Calculated properties

We ran r2SCAN meta-GGA on monoclinic MnRhTiSe₄ (space group Cm) (300 K) (remark: metallic, and in good metals electrons carry most of the heat; the lattice part leaves out scattering by electrons, so may be too high) and found that its lattice heat conductivity is 1.5 W m-1 K-1, its κL (isotopically pure) is 1.5 W m-1 K-1, its κ_lat (grain size 100 nm) is 1.3 W m-1 K-1, its thermal diffusivity due to phonons is 0.76 mm²/s, its CV per unit volume is 1.99 MJ/(m³ K) and its heat-capacity-weighted anharmonic linewidth (% of frequency) is 3.2. When tetragonal AlCrMoO₆ (space group P4₂nm) (600 K) is calculated with r²SCAN+U, the lattice thermal conductivity κL in the a direction is 7.5 W m-1 K-1, the κph ∥ b is 7.5 W m-1 K-1 and the lattice part of the thermal conductivity along c is 7.7 W m-1 K-1. We ran r2SCAN meta-GGA on orthorhombic CaMg₂Ti₂O₇ (space group Cmc2₁) (600 K) and found that its lattice heat conductivity is 2.7 W m-1 K-1, its κL (isotopically pure) is 2.7 W m-1 K-1, its κ_lat (grain size 100 nm) is 2.5 W m-1 K-1, its thermal diffusivity due to phonons is 0.76 mm²/s, its CV per unit volume is 3.61 MJ/(m³ K) and its heat-capacity-weighted anharmonic linewidth (% of frequency) is 7.7. When CsPr2Ag3Te5 (space group Cmcm) (at 300 K) is calculated with r²SCAN+rVV10, the lattice heat conductivity is 0.74 W m-1 K-1, the κL (isotopically pure) is 0.74 W m-1 K-1, the κ_lat (grain size 100 nm) is 0.58 W m-1 K-1, the thermal diffusivity due to phonons is 0.59 mm²/s, the CV per unit volume is 1.26 MJ/(m³ K) and the heat-capacity-weighted anharmonic linewidth (% of frequency) is 5.7. When Al(SO4)F (space group C2/c) (at 300 K) is calculated with r2SCAN meta-GGA, the lattice thermal conductivity κL in the a direction is 7.3 W m-1 K-1, the κph ∥ b is 7.1 W m-1 K-1 and the lattice part of the thermal conductivity along c is 8.5 W m-1 K-1. We ran r2SCAN meta-GGA on Ba3SrSi2 (space group Pmc21) (at 300 K) and found that its lattice heat conductivity is 0.89 W m-1 K-1, its κL (isotopically pure) is 0.89 W m-1 K-1, its κ_lat (grain size 100 nm) is 0.70 W m-1 K-1, its thermal diffusivity due to phonons is 0.83 mm²/s, its CV per unit volume is 1.07 MJ/(m³ K) and its heat-capacity-weighted anharmonic linewidth (% of frequency) is 3.1. When orthorhombic La₃SbO₄Cl₄ (space group Pmm2) (300 K) is calculated with r2SCAN meta-GGA, the lattice thermal conductivity κL in the a direction is 3.2 W m-1 K-1, the κph ∥ b is 2.2 W m-1 K-1 and the lattice part of the thermal conductivity along c is 0.85 W m-1 K-1. We ran r²SCAN+U on orthorhombic Ba₂YCr₃O₇ (space group Pmmm) (300 K) and found that its lattice heat conductivity is 5.7 W m-1 K-1, its κL (isotopically pure) is 5.8 W m-1 K-1, its κ_lat (grain size 100 nm) is 4.2 W m-1 K-1, its thermal diffusivity due to phonons is 2.3 mm²/s, its CV per unit volume is 2.52 MJ/(m³ K) and its heat-capacity-weighted anharmonic linewidth (% of frequency) is 2.0. When orthorhombic CaMg₂WN₄ (space group Pmn2₁) (600 K) is calculated with r2SCAN meta-GGA, the lattice heat conductivity is 7.9 W m-1 K-1, the κL (isotopically pure) is 8.0 W m-1 K-1, the κ_lat (grain size 100 nm) is 5.0 W m-1 K-1, the thermal diffusivity due to phonons is 2.9 mm²/s, the CV per unit volume is 2.69 MJ/(m³ K) and the heat-capacity-weighted anharmonic linewidth (% of frequency) is 2.3. We ran r²SCAN+rVV10 on trigonal Sr₃As₂ (tristrontium diarsenide) (space group P3̄m1) (300 K) and found that its lattice heat conductivity is 1.5 W m-1 K-1, its κL (isotopically pure) is 1.5 W m-1 K-1, its κ_lat (grain size 100 nm) is 1.2 W m-1 K-1, its thermal diffusivity due to phonons is 1.2 mm²/s, its CV per unit volume is 1.25 MJ/(m³ K) and its heat-capacity-weighted anharmonic linewidth (% of frequency) is 6.0. When orthorhombic Na₂Mo₂O₇ (disodium dimolybdate) (space group Cmce) (300 K) is calculated with r2SCAN meta-GGA, the lattice thermal conductivity κL in the a direction is 2.5 W m-1 K-1, the κph ∥ b is 1.2 W m-1 K-1 and the lattice part of the thermal conductivity along c is 1.2 W m-1 K-1. When PtIn8O8 (space group Fm-3m) (at 600 K) is calculated with r2SCAN meta-GGA, the lattice heat conductivity is 5.6 W m-1 K-1, the κL (isotopically pure) is 5.6 W m-1 K-1, the κ_lat (grain size 100 nm) is 3.4 W m-1 K-1, the thermal diffusivity due to phonons is 2.2 mm²/s, the CV per unit volume is 2.49 MJ/(m³ K) and the heat-capacity-weighted anharmonic linewidth (% of frequency) is 4.1. We ran r2SCAN meta-GGA on trigonal Ba₂H₃I (space group P3̄m1) (300 K) and found that its lattice thermal conductivity κL in the a direction is 2.1 W m-1 K-1, its κph ∥ b is 2.1 W m-1 K-1 and its lattice part of the thermal conductivity along c is 2.3 W m-1 K-1. We ran r2SCAN meta-GGA on rhombohedral AuInO₂ (space group R3̄m) (300 K) and found that its lattice heat conductivity is 26 W m-1 K-1, its κL (isotopically pure) is 26 W m-1 K-1, its κ_lat (grain size 100 nm) is 13 W m-1 K-1, its thermal diffusivity due to phonons is 11 mm²/s, its CV per unit volume is 2.30 MJ/(m³ K) and its heat-capacity-weighted anharmonic linewidth (% of frequency) is 1.1. We ran r²SCAN+rVV10 on rhombohedral CdGa₄Sb₄S (space group R3m) (300 K) and found that its lattice thermal conductivity κL in the a direction is 14 W m-1 K-1, its κph ∥ b is 14 W m-1 K-1 and its lattice part of the thermal conductivity along c is 9.5 W m-1 K-1. When Ga3AlN4 (space group Pm) (at 300 K) is calculated with r2SCAN meta-GGA, the lattice thermal conductivity κL in the a direction is 130 W m-1 K-1, the κph ∥ b is 160 W m-1 K-1 and the lattice part of the thermal conductivity along c is 130 W m-1 K-1. When cubic MgZn₇Se₈ (space group F4̄3m) (600 K) is calculated with r2SCAN meta-GGA, the lattice heat conductivity is 5.8 W m-1 K-1, the κL (isotopically pure) is 5.9 W m-1 K-1, the κ_lat (grain size 100 nm) is 3.5 W m-1 K-1, the thermal diffusivity due to phonons is 3.3 mm²/s, the CV per unit volume is 1.76 MJ/(m³ K) and the heat-capacity-weighted anharmonic linewidth (% of frequency) is 2.6. When Si2Se (space group Cmcm) (at 600 K) is calculated with r²SCAN+rVV10, the lattice heat conductivity is 9.2 W m-1 K-1, the κL (isotopically pure) is 9.4 W m-1 K-1, the κ_lat (grain size 100 nm) is 6.5 W m-1 K-1, the thermal diffusivity due to phonons is 5.3 mm²/s, the CV per unit volume is 1.73 MJ/(m³ K) and the heat-capacity-weighted anharmonic linewidth (% of frequency) is 1.5. When triclinic Ni₇PdSi₈ (space group P1̄) (600 K) is calculated with r2SCAN meta-GGA (remark: metallic, and in good metals electrons carry most of the heat; the lattice part leaves out scattering by electrons, so may be too high), the lattice heat conductivity is 3.3 W m-1 K-1, the κL (isotopically pure) is 3.3 W m-1 K-1, the κ_lat (grain size 100 nm) is 2.6 W m-1 K-1, the thermal diffusivity due to phonons is 1.0 mm²/s, the CV per unit volume is 3.26 MJ/(m³ K) and the heat-capacity-weighted anharmonic linewidth (% of frequency) is 2.6. We ran r2SCAN meta-GGA on shimazakiite-4O (dicalcium diborate) (300 K) and found that its lattice heat conductivity is 3.4 W m-1 K-1, its κL (isotopically pure) is 3.4 W m-1 K-1, its κ_lat (grain size 100 nm) is 2.7 W m-1 K-1, its thermal diffusivity due to phonons is 1.5 mm²/s, its CV per unit volume is 2.22 MJ/(m³ K) and its heat-capacity-weighted anharmonic linewidth (% of frequency) is 2.2. We ran r2SCAN meta-GGA on CrVO4-type indium orthophosphate (300 K) and found that its lattice thermal conductivity κL in the a direction is 14 W m-1 K-1, its κph ∥ b is 7.6 W m-1 K-1 and its lattice part of the thermal conductivity along c is 9.4 W m-1 K-1. We ran r²SCAN+U on tetragonal FeIn₂O₄ (space group I4₁/amd) (600 K) and found that its lattice thermal conductivity κL in the a direction is 4.8 W m-1 K-1, its κph ∥ b is 4.8 W m-1 K-1 and its lattice part of the thermal conductivity along c is 4.9 W m-1 K-1. When rhombohedral CeMo₆S₈ (space group R3̄) (300 K) is calculated with r2SCAN meta-GGA (remark: metallic, and in good metals electrons carry most of the heat; the lattice part leaves out scattering by electrons, so may be too high), the lattice heat conductivity is 3.6 W m-1 K-1, the κL (isotopically pure) is 3.6 W m-1 K-1, the κ_lat (grain size 100 nm) is 2.3 W m-1 K-1, the thermal diffusivity due to phonons is 1.8 mm²/s, the CV per unit volume is 1.96 MJ/(m³ K) and the heat-capacity-weighted anharmonic linewidth (% of frequency) is 1.1. We ran r2SCAN meta-GGA on γ-eucryptite (LiAlSiO₄) (600 K) and found that its lattice heat conductivity is 4.0 W m-1 K-1, its κL (isotopically pure) is 4.0 W m-1 K-1, its κ_lat (grain size 100 nm) is 3.3 W m-1 K-1, its thermal diffusivity due to phonons is 1.3 mm²/s, its CV per unit volume is 3.11 MJ/(m³ K) and its heat-capacity-weighted anharmonic linewidth (% of frequency) is 3.5. Measurements on CuSbS2 (Pnma) find a thermal conductivity of 1.5 W/(m K) (300 K). When chalcostibite copper antimony disulphide (300 K) is calculated with r²SCAN+rVV10, the lattice thermal conductivity κL in the a direction is 3.7 W m-1 K-1, the κph ∥ b is 4.8 W m-1 K-1 and the lattice part of the thermal conductivity along c is 2.0 W m-1 K-1. We ran r²SCAN+rVV10 on tetragonal Sr₄CaS₅ (space group I4/mmm) (300 K) and found that its lattice thermal conductivity κL in the a direction is 10 W m-1 K-1, its κph ∥ b is 10 W m-1 K-1 and its lattice part of the thermal conductivity along c is 6.7 W m-1 K-1. We ran r2SCAN meta-GGA on hexagonal LiTaO₂ (space group P6₃/mmc) (600 K) and found that its lattice heat conductivity is 11 W m-1 K-1, its κL (isotopically pure) is 11 W m-1 K-1, its κ_lat (grain size 100 nm) is 9.0 W m-1 K-1, its thermal diffusivity due to phonons is 2.7 mm²/s, its CV per unit volume is 4.05 MJ/(m³ K) and its heat-capacity-weighted anharmonic linewidth (% of frequency) is 4.7. We ran r²SCAN+rVV10 on Sr2SiSe4 (space group Ama2) (at 300 K) and found that its lattice thermal conductivity κL in the a direction is 0.63 W m-1 K-1, its κph ∥ b is 0.66 W m-1 K-1 and its lattice part of the thermal conductivity along c is 0.72 W m-1 K-1. When orthorhombic La₃AlO₆ (space group Cmc2₁) (600 K) is calculated with r2SCAN meta-GGA, the lattice heat conductivity is 1.8 W m-1 K-1, the κL (isotopically pure) is 1.8 W m-1 K-1, the κ_lat (grain size 100 nm) is 1.5 W m-1 K-1, the thermal diffusivity due to phonons is 0.72 mm²/s, the CV per unit volume is 2.50 MJ/(m³ K) and the heat-capacity-weighted anharmonic linewidth (% of frequency) is 5.4. When trigonal CaZnCoF₆ (space group P3̄1c) (300 K) is calculated with r²SCAN+U, the lattice heat conductivity is 5.3 W m-1 K-1, the κL (isotopically pure) is 5.3 W m-1 K-1, the κ_lat (grain size 100 nm) is 4.0 W m-1 K-1, the thermal diffusivity due to phonons is 1.9 mm²/s, the CV per unit volume is 2.76 MJ/(m³ K) and the heat-capacity-weighted anharmonic linewidth (% of frequency) is 2.7.